{"compound": "Gd3SbO7", "space_group": "Cmcm", "method": "r²SCAN", "abs(m_spin) on Gd (SOC) [Bohr magnetons]": 6.81}
{"compound": "NaPSe3", "space_group": "P-1", "system": "(100) surface, t_film = 5.9 Å", "method": "r²SCAN", "CBM depth below vacuum [eV]": 4.0}
{"compound": "D019 Ni3Sn", "system": "ε_biax = +1.6% in the (10-10) plane, all other strains zero", "method": "r²SCAN+rVV10", "electronic DOS in a window of about ±0.2 eV centered on the Fermi energy [states/eV per atom]": 0.604, "E_strain [meV/atom]": 8.478, "mean in-plane stress σ∥ (positive = tensile) [GPa]": 6.603}
{"compound": "Zr3Ir2CuGa2Al", "space_group": "Amm2", "method": "r²SCAN", "C_abs/V of a small sphere in water (400–700 nm) [μm²/μm³]": 12, "C_abs/V of a small sphere in water (700–1350 nm) [μm²/μm³]": 3.5}
{"compound": "Y3PdSe2", "space_group": "Fddd", "method": "r²SCAN", "Y 4d electron count per atom (filled states)": 2.0, "EF-referenced center of mass of the occupied Y 4d partial DOS [eV]": -2.91, "Pd 4d electron count per atom (filled states)": 9.2, "EF-referenced center of mass of the occupied Pd 4d partial DOS [eV]": -3.62, "Se 4p electron count per atom (filled states)": 4.7, "EF-referenced center of mass of the occupied Se 4p partial DOS [eV]": -4.64}
{"compound": "FeRh3Al2", "space_group": "P4/mmm", "system": "uniaxially strained by -1.5% along [100]", "method": "HSE06", "atomic volume [Å³ per atom]": 13}
{"compound": "Ca4PdPt", "space_group": "C2/c", "method": "r²SCAN", "intensity reflection coefficient at 450 nm [%]": 37, "intensity reflection coefficient at 550 nm [%]": 63, "intensity reflection coefficient at 633 nm [%]": 66, "intensity reflection coefficient at 650 nm [%]": 66}
{"compound": "melt-quenched amorphous TiO2-doped SiO2 (16 mol% TiO2)", "method": "r²SCAN with HSE06's shift", "remark": "a learned potential made the glass", "computed Tauc band gap [eV]": 5.444, "refractive index at 633 nm": 1.555}
{"compound": "La2Zr2O7(110) (Fd-3m) on top of Cu3VSe4(110) (P-43m)", "method": "r²SCAN+rVV10", "interface separation energy [J/m²]": 0.80, "minimum interfacial distance [Å]": 1.87, "interface dipole potential step ΔV [eV]": -1.26}
{"compound": "Sr3GeO5", "space_group": "I4cm", "method": "r²SCAN", "frequency of the strongest IR mode [cm^-1]": 302, "highest infrared intensity among the vibrational modes [km/mol]": 1187, "total infrared absorption intensity [km/mol]": 5104, "maximum polar LO phonon wavenumber [cm^-1]": 825}
{"compound": "HgPdP2O7", "space_group": "C2/c", "system": "temperature: 300 K", "method": "r²SCAN", "cubic-to-harmonic force ratio in percent at classical thermal displacements": 13}
{"compound": "La2Fe5C4", "space_group": "Fmmm", "method": "r²SCAN", "magnetic moment on the lanthanum atom [Bohr magnetons]": -0.11}
{"compound": "Ag2ZnSnTe4", "space_group": "I-42m", "method": "r²SCAN+rVV10", "elastic constant C11 [GPa]": 56.9, "elastic constant C12 [GPa]": 40.6, "elastic constant C13 [GPa]": 40.5, "elastic constant C33 [GPa]": 61.5, "elastic constant C44 [GPa]": 19.7, "elastic constant C66 [GPa]": 21.7}
{"compound": "beta-GaS", "space_group": "P63/mmc", "method": "r²SCAN+rVV10", "lattice thermal conductivity along the a axis at 300 K from the Boltzmann transport equation with r2SCAN [W m⁻¹ K⁻¹]": 40.82, "b-axis κl at T = 300 K obtained by solving the BTE with the r²SCAN functional [W m⁻¹ K⁻¹]": 40.82, "c-axis phonon thermal conductivity κph at T = 300 K (Boltzmann transport equation, r²SCAN meta-GGA) [W m⁻¹ K⁻¹]": 3.07, "r2SCAN BTE mean free path Λ50 at 50% thermal conductivity accumulation at 300 K [nm]": 144.9, "directionally averaged lattice thermal conductivity κl at 300 K for a monoisotopic composition (Peierls–Boltzmann equation, r2SCAN) [W m⁻¹ K⁻¹]": 30.29, "r2SCAN BTE 4ph share of heat-carrying phonon scattering at T = 300 K [%]": 10.7, "experiment": "thermal conductivity = 10 W/(m K) (single crystal, in the basal plane, 295 K, steady-state heat flow)"}
{"compound": "BaIn2O4", "space_group": "P21/c", "system": "Cl atom occupying an O lattice site, 4e site (0.09, 0.69, 0.45)", "method": "HSE06", "trap level Et − Ev (+/0) [eV]": 2.78, "trap depth Ec − Et (+/0) [eV]": 0.00}
{"compound": "Ca11Si9As16", "space_group": "P1", "method": "r²SCAN", "DOS effective mass md* of the conduction band [m0]": 1.4, "electron effective density of states (Nc) at 300 K [cm^-3]": 4.2e+19, "ΔE to next CB [eV]": 0.02, "mh [m0]": 3.6, "density of states effective mass of holes [m0]": 4.7, "hole effective density of states (Nv) at 300 K [cm^-3]": 2.6e+20}
{"compound": "K2Sn2S5", "space_group": "C2/c", "system": "p-type transport", "method": "HSE06 with spin–orbit coupling", "Seebeck coefficient α for a doping density of 1e+18/cm³ at 900 K [uV/K]": 744, "Seebeck coefficient α for a doping density of 1e+19/cm³ at 900 K [uV/K]": 546, "Seebeck coefficient α for a doping density of 1e+20/cm³ at 900 K [uV/K]": 349, "Seebeck coefficient α for a doping density of 1e+21/cm³ at 900 K [uV/K]": 162}
{"compound": "Rb2PmPuTe4", "space_group": "P2/m", "method": "r²SCAN+rVV10", "remark": "4f levels left out", "energy above the convex hull [meV/atom]": 0.0, "mass per unit volume [g/cm^3]": 5.77, "net magnetisation without the 4f contribution [μB per formula unit]": 0.00}
{"compound": "K3Ir(CN)6", "space_group": "Pbcn", "method": "r²SCAN", "mean K Bader volume [Å3]": 21.9, "mean Ir Bader volume [Å3]": 14.5, "mean C Bader volume [Å3]": 11.5, "mean N Bader volume [Å3]": 24.7}
{"compound": "CrTa2Te6", "space_group": "P-1", "method": "r²SCAN+rVV10", "work function W of the 2D sheet [eV]": 4.75, "net magnetisation M of the isolated layer [μB per formula unit]": 0.55, "layer thickness z_max − z_min from atomic coordinates [Å]": 3.82, "layer strain upon isolation from the bulk [%]": 0.0, "bulk layer spacing d [Å]": 6.94, "shortest interlayer contact [Å]": 3.91}
{"compound": "Sr2Ni3PtGe4", "space_group": "P-4m2", "method": "r²SCAN", "computed bandgap energy [eV]": 0.0}
{"compound": "YbBr3", "space_group": "R-3", "method": "r²SCAN+rVV10", "magnetic moment [μB per atom]": 0.0}
{"compound": "LiCrBr4", "space_group": "P2/m", "system": "temperature: 300 K", "method": "r²SCAN+U+rVV10", "a-axis lattice thermal conductivity [W m⁻¹ K⁻¹]": 0.76, "b-axis lattice thermal conductivity [W m⁻¹ K⁻¹]": 5.4, "LTC along the c-axis [W m⁻¹ K⁻¹]": 2.1}
{"compound": "NbO2", "space_group": "P21/c", "method": "GW (G₀W₀@HSE06)", "QP weight at the VBM": 0.72, "quasiparticle residue at the bottom of the conduction band": 0.74}